How well do first-principles methods describe α-Li2O?

Density. Calculations give 2.13 g/cm³ with HSEsol, 2.12 g/cm³ with r2SCAN0, 2.004 g/cm³ with DFT-PBE, 2.084 g/cm³ with DFT-HSE06, 2.08 g/cm³ with DFT-r2SCAN, 2.058 g/cm³ with DFT-PBEsol, 2.08 g/cm³ with r2SCAN+rVV10, 2.09 g/cm³ with r2SCANh and 2.08 g/cm³ with PBE0. In the lab it is 2.02 g/cm³.

Heat capacity at 300 K. Calculations give 53.79 J/(K mol Li2O) with PET-OMAD-S (machine-learned potential), 51.63 J/(K mol Li2O) with DFT (LDA), 53.4 J/(K mol Li2O) with DFT-PBEsol, 54.87 J/(K mol Li2O) with DFT-PBE and 54 J/(K mol Li2O) with DFT-r2SCAN. Measurements give 54.18 J/(mol K) (heat capacity, 298.15 K), 54.09 J/(mol K) (heat capacity, 298.15 K, evaluated compilation) and 54.1 J/(mol K) (heat capacity, 298 K).

Bulk modulus. Calculations give 71.8 GPa with PET-OMAD, Reuss's bound at 300 K, on a structure that the potential relaxed and DFT didn't, 88.5 GPa with DFT-HSE06, 86.7 GPa with B3LYP, 79.7 GPa with AM05, 94.1 GPa with DFT (LDA), 101 GPa with HSE06+D3, 84.32 GPa with DFT-PBEsol, 81.8 GPa with optB86b-vdW, 79.6 GPa with vdW-DF2, 79.51 GPa with DFT-PBE, 88.3 GPa with PBE0, 82.5 GPa with BEEF-vdW, 87 GPa with DFT-r2SCAN and 89.6 GPa with r2SCANh. Measurements give 75 GPa (antifluorite (alpha), powder XRD under pressure).

Formation energy. Calculations give -1.841 eV/atom with DFT-PBE, -2.096 eV/atom with DFT (LDA), -1.997 eV/atom with PET-MAD (a learned potential that was trained on r2SCAN), at its own relaxed structure and not DFT's, -1.931 eV/atom with HSEsol, -1.885 eV/atom with MS2, -1.863 eV/atom with PET-OMat (a learned potential that was trained on PBE), at its own relaxed structure and not DFT's, -2.109 eV/atom with B3LYP, -1.869 eV/atom with DFT-PBEsol, -1.72 eV/atom with revPBE, -1.964 eV/atom with optB86b-vdW, -1.891 eV/atom with DFT-HSE06, -2.05 eV/atom with RPA, on the r2SCAN structure, -1.903 eV/atom with PBE0 and -1.982 eV/atom with DFT-r2SCAN. In the lab it is -597.47 kJ/mol, or -2.0641 eV/atom (formation enthalpy, 298 K), -598 kJ/mol, or -2.066 eV/atom (formation enthalpy, 298 K, Kubaschewski thermochemical tables), -142.4 kcal/mol, or -2.058 eV/atom (formation enthalpy, fluorite type, 298 K) and -145 kcal/mol, or -2.096 eV/atom (formation enthalpy).

Band gap. Calculations give 7.36 eV with PBE0@PBE, 9.99 eV with CAM-B3LYP, on the r2SCAN structure, 5.78 eV with r2SCAN+D4, 8.17 eV with mTASK, on the r2SCAN structure, 7.51 eV with mBJ, 4.88 eV with DFT-PBEsol, 8.17 eV with GW (G0W0 from r2SCAN), 7.37 eV with GW (G0W0 from PBEsol), 4.98 eV with DFT-PBE, 6.65 eV with DFT-HSE06, 7.82 eV with G0W0 from PBE, on the r2SCAN structure, 5.75 eV with DFT-r2SCAN, 4.93 eV with DFT (LDA) and 7.39 eV with PBE0. Experiment gives 8.0 eV.

Cohesive energy. Calculations give 4.04 eV/atom with r2SCAN+rVV10, 3.95 eV/atom with DFT-PBE, 4.02 eV/atom with AFQMC, on the r2SCAN structure, 3.82 eV/atom with RPA, on the r2SCAN structure, 4.031 eV/atom with AFQMC, 4.03 eV/atom with AFQMC on cohesion (with the RPA's size correction), 4 eV/atom with diffusion Monte Carlo, on the r2SCAN structure, 3.82 eV/atom with the RPA on formation and cohesion (on r2SCAN's orbitals), 4.023 eV/atom with diffusion Monte Carlo on cohesion (with LDA's fixed nodes) and 3.98 eV/atom with DFT-r2SCAN. In the lab it is 3.99 eV per atom (atomization enthalpy at 298 K, from measured heats, thermochemical cycle).

Lattice constant a. Calculations give 4.585 Å with DFT-PBEsol, 4.493 Å with DFT (LDA), 4.615 Å with rVV10, 4.567 Å with DFT-HSE06, 4.589 Å with vdW-DF3-opt2, 4.573 Å with DFT-r2SCAN, 4.627 Å with DFT-PBE, 4.65 Å with BEEF-vdW, 4.537 Å with r2SCAN0, 4.604 Å with optB86b-vdW, 4.479 Å with revPBE+D3, 4.568 Å with PBE0, 4.524 Å with PBE+D3 and 4.527 Å with r2SCAN+D3. Experiment gives 4.619 Å (antifluorite), 4.61 Å (300 K, neutron diffraction) and 4.62 Å (fluorite, X-ray diffraction).

C12. Calculations give 21.61 GPa with DFT-PBEsol, 22.5 GPa with DFT-HSE06, 22.4 GPa with PBE0, 27.6 GPa with revPBE+D3, 21.6 GPa with BEEF-vdW, 16.5 GPa with vdW-DF-cx, 21.3 GPa with DFT-r2SCAN, 16.2 GPa with BLYP, 22.6 GPa with r2SCAN+rVV10, 26.63 GPa with DFT (LDA), 14.2 GPa with RPBE, 24.7 GPa with r2SCAN0, 17.98 GPa with DFT-PBE and 22.7 GPa with r2SCANh. Measurements give 25 GPa and 21.5 GPa (300 K, inelastic neutron scattering).

Entropy at 300 K. Calculations give 38.49 J/(K mol Li2O) with DFT-PBE, 33.75 J/(K mol Li2O) with DFT (LDA), 36.6 J/(K mol Li2O) with PET-OMAD-S (machine-learned potential) and 36.42 J/(K mol Li2O) with DFT-PBEsol. Experiment gives 9.056 cal/(mol K) (standard entropy, fluorite, 298 K) and 37.6 J/(mol K) (standard entropy, cubic, 298.15 K).

C11. Calculations give 220 GPa with PBE0, 204 GPa with BEEF-vdW, 229.1 GPa with DFT (LDA), 221 GPa with r2SCAN+D4, 202.3 GPa with DFT-PBE, 205.1 GPa with optB88-vdW, 208.3 GPa with PBE+D4, 209.5 GPa with DFT-PBEsol, 190 GPa with RPBE, 228 GPa with r2SCAN+D3, 220 GPa with PBE+D3, 221 GPa with r2SCAN+rVV10, 219 GPa with DFT-r2SCAN and 220 GPa with DFT-HSE06. Measurements give 202 GPa (300 K, inelastic neutron scattering) and 216 GPa.